V3Be (Pm-3n); DFT-r2SCAN; average volume per atom: 12 Å^3/atom
Cs₂PO₃ (C2/m); DFT-r2SCAN; average volume per atom: 23 Å^3/atom
Hg2BOF3 (P21/m); r²SCAN+rVV10; average volume per atom: 16 Å^3/atom
Cd₂SeCl₂ (P3̄m1); r²SCAN+rVV10; average volume per atom: 24 Å^3/atom
BaZnSbH (P3m1); DFT-PBE; average volume per atom: 24 Å^3/atom
Sn3Si5 (P-43m); DFT-PBE; average volume per atom: 26 Å^3/atom
CaCl₂ (Fm3̄m); revTPSS; average volume per atom: 25 Å^3/atom [observed: CaCl2 (Pnnm): volume 28.09 Å³/atom (diffraction)]
Nd₂Ti₃O₉ (C2/m); DFT-r2SCAN; average volume per atom: 12 Å^3/atom
TiCrB₄ (Pmma); DFT-r2SCAN; average volume per atom: 8 Å^3/atom
BiSbSe2Te (C2/m); SevenNet-0+D3(BJ) (machine-learned potential); average volume per atom: 29 Å^3/atom
perovskite NdCrO₃; r²SCAN+U; average volume per atom: 12 Å^3/atom [observed: volume 11.43 Å³/atom (diffraction)]
TaRhCo2 (P4/mmm); MACE-MPA-0 (machine-learned potential); average volume per atom: 13 Å^3/atom
γ-CuBr (F4̄3m); GFN1-xTB (tight binding); average volume per atom: 25 Å^3/atom [observed: volume 23.09 Å³/atom (diffraction)]
Nb₄VSn₂Si (I4/mcm); DFT-r2SCAN; average volume per atom: 18 Å^3/atom
parapierrotite (TlSb₅S₈); r²SCAN+rVV10; average volume per atom: 26 Å^3/atom [observed: volume 25.42 Å³/atom (diffraction)]
RbGeBr₃ (Pna2₁); r²SCAN+rVV10; average volume per atom: 34 Å^3/atom [observed: volume 34.80 Å³/atom (diffraction)]
TaMoN₂ (P6₃/mmc); DFT-r2SCAN; average volume per atom: 10 Å^3/atom
Nb₂SnC MAX phase (P6₃/mmc); PET-MAD-S 1.6 (machine-learned potential); average volume per atom: 16 Å^3/atom
TbCdBiTe (P3m1); DFT-r2SCAN; average volume per atom: 34 Å^3/atom
body-centered cubic Li, at 3 GPa; DFT-PBE; average volume per atom: 17 Å^3/atom [observed: Li (Im-3m) at ambient pressure: volume 21.61 Å³/atom (293 K, diffraction)]
Sc₂NiB₂ (P6̄m2); DFT-r2SCAN; average volume per atom: 13 Å^3/atom
Sc₂PC₂ (I4/mmm); AM05; average volume per atom: 12 Å^3/atom
Tl₂HgO₂ (C2/m); r²SCAN+rVV10; average volume per atom: 22 Å^3/atom
Cs₂SiAsP (P1̄); r²SCAN+rVV10; average volume per atom: 33 Å^3/atom
Ta₂MoH₂ (Imm2); DFT-r2SCAN; average volume per atom: 11 Å^3/atom
CdIn2O4 (P4122); DFT-r2SCAN; average volume per atom: 14 Å^3/atom [observed: CdIn2O4 (Fd-3m): volume 13.75 Å³/atom (diffraction)]
hcp Re, at 8 GPa; PET-OMAD-S (machine-learned potential); average volume per atom: 14 Å^3/atom [observed: Re (P63/mmc) at ambient pressure: volume 14.71 Å³/atom (diffraction)]
InGa₂N₃ (P3m1); DFT-PBEsol; average volume per atom: 13 Å^3/atom
LiAg₃ (I4/mmm), +0.5% biaxial strain in the (001) plane; DFT-PBEsol; average volume per atom: 16 Å^3/atom
NaCl-type SrO; DFT-PBEsol; average volume per atom: 17 Å^3/atom [observed: volume 17.18 Å³/atom (diffraction)]
RhPdAl₂ (Fm3̄m); DFT-r2SCAN; average volume per atom: 14 Å^3/atom
Rb₂SrHfO₄ (I4̄); DFT-r2SCAN; average volume per atom: 22 Å^3/atom